formula & symmetry & system & theory & volume [Å³ per atom] & measured \\
\hline
Al₂NbVO₈ & Pmma & biaxially strained by +1.2% in the (001) plane & PET-MAD-S 1.6 (machine-learned potential) & 11.6 & - \\
ZnNbF6 & Fm-3m & -1.5% biaxial strain in the (001) plane & vdW-DF-C09 & 15.3 & - \\
calcium tellurite (CaTeO₃) & P2₁/c & - & r²SCAN & 15.4 & CaTeO3 (P-1): volume = 16.41 Å³/atom (200 K, diffraction) \\
PtBi3 & Im-3 & - & r2SCAN+rVV10 & 29.9 & - \\
Mg₃CdS₄ & P4̄3m & - & r2SCANh & 23.2 & - \\
CsCdTlCl₆ & P312 & biaxially strained by -0.75% in the (0001) plane & r2SCAN+rVV10 & 33.7 & - \\
Ga₂Si₂O₇ & P2₁/c & - & r²SCAN & 10.9 & - \\
nickel(II) stannate (NiSnO₃) & R3̄ & - & r2SCAN+U & 11.2 & - \\
Co₅RuGe₂Si & Amm2 & - & PET-OMat-S (machine-learned potential) & 12.0 & - \\
TlMnVCl₆ & C2 & - & r2SCAN+U+rVV10 & 27.1 & - \\
BaCuSn4 & Cmcm & - & r²SCAN & 26.8 & - \\
Ti₃VC₂Ga₂ & P3m1 & - & GGA-PBEsol & 12.9 & - \\